Computed values

Q: What does r²SCAN give for BaSr2RhO5 (Immm)?
A: The a-axis length is 3.838 Å, the lattice parameter b is 5.991 Å and the unit-cell edge length c is 11.82 Å.

Q: What does r²SCAN give for tetragonal Sr₂NiRh₃Ga₄ (P4̄m2)?
A: The σ_abs/V for a small spherical nanoparticle in water at λ = 400–700 nm is 21 μm²/μm³ and the σ_abs/V for a small spherical nanoparticle in water at λ = 700–1350 nm is 4.7 μm²/μm³.

Q: What does r²SCAN give for tetragonal NbV₂Rh (P4₂/mmc)?
A: The shortest V–V bond length is 2.39 Å, the shortest Nb–Nb bond length is 2.48 Å and the closest V–Rh contact distance is 2.71 Å.

Task: estimate the r2SCAN + spin-orbit coupling result for C5H6N4O (P21/c).
Answer: energy separation of the spin-split valence bands 0.00 meV, valence-band spin-splitting constant 0.00 eV Å, conduction-electron spin splitting 0.00 meV and conduction band spin splitting parameter αc 0.00 eV Å

Q: What does r2SCAN, against HSE06's band edges give for interstitial Ca in Zn3TeS2 (Cc)?
A: The donor energy level below the bottom of the conduction band is 1.06 eV and the distance of the deepest charge transition level from the closer band edge is 1.06 eV.

Q: What does r²SCAN give for a vacancy of S next to a vacancy of Zn in zinc-blende ZnS (F-43m)?
A: The binding energy ((V_S-V_Zn) (q = 0) from V_S (q = +2) + V_Zn (q = -2), positive if bound) is 2.35 eV and the binding energy ((V_S-V_Zn) (q = -2) from V_S (q = 0) + V_Zn (q = -2), positive if bound) is 0.99 eV.

Q: What does r²SCAN give for monoclinic RbLiTiS₃ (C2/c)?
A: The volume is 23.1 Å3/atom.

Task: estimate the r2SCAN+rVV10 result for tetragonal Ga₂TeS₄ (I4/m).
Answer: principal EFG component Vzz at the S site -6.15 ×10²¹ V/m², (Vxx − Vyy)/Vzz at the S site 0.09, absolute value of the nuclear quadrupole coupling constant of sulfur 10.3 MHz and S NQR frequency ν_NQR (highest line) 5.17 MHz

Q: What does r2SCAN+rVV10 give for Bi2O2(TeO3) (Aem2)?
A: The volume is 16.3 Å3/atom.
Experimentally, it has a volume of 16.48 Å³/atom (diffraction).

Q: What does r²SCAN give for TbMnSi (P4/nmm)?
A: The mean atoms-in-molecules (AIM) basin volume for Tb is 19.1 Å3, the mean atoms-in-molecules (AIM) basin volume for Mn is 13.9 Å3 and the mean atoms-in-molecules (AIM) basin volume for Si is 25.2 Å3.

Task: estimate the r²SCAN result for Ag4Al5 (C2/m).
Answer: hyperbolic window width 0.00 eV and average interband ε₂ between 800 and 2500 nm 69

Q: What does HSE06 + spin-orbit coupling give for conduction electrons in trigonal CsK₂Sc(PO₄)₂ (P3̄m1)?
A: The thermoelectric power (TEP) at 300 K with doping of 1e+18 per cubic centimetre is -528 uV/K, the thermoelectric power (TEP) at 300 K with doping of 1e+19 per cubic centimetre is -332 uV/K, the thermoelectric power (TEP) at 300 K with doping of 1e+20 per cubic centimetre is -153 uV/K and the thermoelectric power (TEP) at 300 K with doping of 1e+21 per cubic centimetre is -46 uV/K.

Q: What does r²SCAN give for orthorhombic MgCdZn₃Se₅ (Imm2)?
A: The formation energy is -0.94 eV atom⁻¹.

Q: What does r2SCAN+rVV10 give for rhombohedral Ca₂RhSi (R3m)?
A: The σ_abs/V for a small spherical nanoparticle in water at λ = 400–700 nm is 35 μm²/μm³ and the σ_abs/V for a small spherical nanoparticle in water at λ = 700–1350 nm is 9.4 μm²/μm³.

Task: estimate the r2SCAN+rVV10 result for Pb2AcPaSe6 (R3).
Answer: energy above the hull (EAH) 83 meV/atom, energy of cohesion 4.64 eV atom⁻¹, ρ 6.86 g/cm³ and ΔEf with SOC -1.284 eV atom⁻¹

Q: What does r2SCAN + spin-orbit coupling give for Rb2Ge2S5 (C2/c)?
A: The r2SCAN gap with SOC is 2.91 eV.

Q: What does r²SCAN give for weberite-type Ho₃TaO₇?
A: The formation energy is -3.76 eV atom⁻¹.

Q: What does r2SCAN+rVV10 give for Si₀.₅₂Al₀.₃₅Y₀.₁₃OxNy glass (N/(N+O) = 0.15) (remark: a learned potential made the glass)?
A: The high-frequency dielectric constant is 2.89 and the ε(0) is 8.21.

Q: What does r²SCAN give for orthorhombic CeRuH₄ (Cmcm)?
A: The volume is 10.0 Å3/atom.

Q: What does r²SCAN give for LaYSc3 (C2/m)?
A: The shortest Sc–Sc bond length is 3.17 Å, the closest La–Sc contact distance is 3.19 Å and the closest Y–Sc contact distance is 3.21 Å.

Task: estimate the r2SCAN+rVV10 result for C12H18N8O2 (P-1).
Answer: mean Bader charge on carbon atoms 0.63 e, mean Bader charge on hydrogen atoms 0.30 e, mean Bader charge on oxygen atoms -1.28 e and mean Bader charge on nitrogen atoms -1.30 e

Q: What does r2SCAN+rVV10 give for tetragonal Ba₂HgTe₂F₂ (P4̄m2)?
A: The effective mass of electrons is 0.31 mₑ.

Task: estimate the r2SCAN+U result for tetragonal ZrW₄O₁₂ (I4/mmm).
Answer: volume 12.7 Å3/atom

Q: What does HSE06 + spin-orbit coupling give for Be2SnSiP4 (I-4)?
A: The electrical conductivity per relaxation time σ/τ of the undoped material at 900 K is 0.00027 ×10¹⁸ per Ω m s.

Task: estimate the r2SCANh result for monoclinic Y₄GeTe₄ (C2/m).
Answer: theoretical minimum vertical gap between the valence and conduction bands 1.19 eV, theoretical band gap with SOC 0.31 eV, ρ 5.46 g/cm³ and E_compound − E_competing phases -7 meV/atom

Q: What does r²SCAN give for tetragonal NaPuMo₂O₈ (I4̄)?
A: The total magnetic moment per atom is 0.42 μB per atom.

Task: estimate the r²SCAN result for Ca3Mg9Zn2 (Immm).
Answer: mean Bader charge on calcium atoms 1.27 e, mean Bader charge on magnesium atoms 0.17 e and mean Bader charge on zinc atoms -2.69 e

Task: estimate the r2SCAN+rVV10 result for monoclinic CsRbAuAs (P2₁/m).
Answer: theoretical min. direct gap (incl. SOC) 1.07 eV

Q: What does r2SCAN+rVV10 with HSE06 band edges give for C2/m Y₂Si₂O₇(010) with a P6₃/mmc ZrNi₃(0001) overlayer (remark: this method failed a lab check: a barrier's change between two metals on one substrate)?
A: The barrier height ΦBn is 2.45 eV and the barrier height ΦBp is 4.17 eV.

Q: What does r²SCAN give for a (100)-oriented surface of tetragonal HfZrMnRh (P4mm) (top layer HfZr, then MnRh)?
A: The WF is 4.14 eV.

Task: estimate the r2SCAN with HSE06 band edges result for an interstitial H atom in tetragonal AgCd₂AlO₄ (I4̄2m) (in equilibrium with the competing phases the host would decompose into).
Answer: ΔEf(q = +1) with the Fermi energy at the VBM -0.53 eV and ΔEf(q = 0) with the Fermi energy at the VBM 0.81 eV

Task: estimate the GGA-PBEsol result for HfRhSi2 (Pmn21).
Answer: Debye temperature (elastic) 338.5 K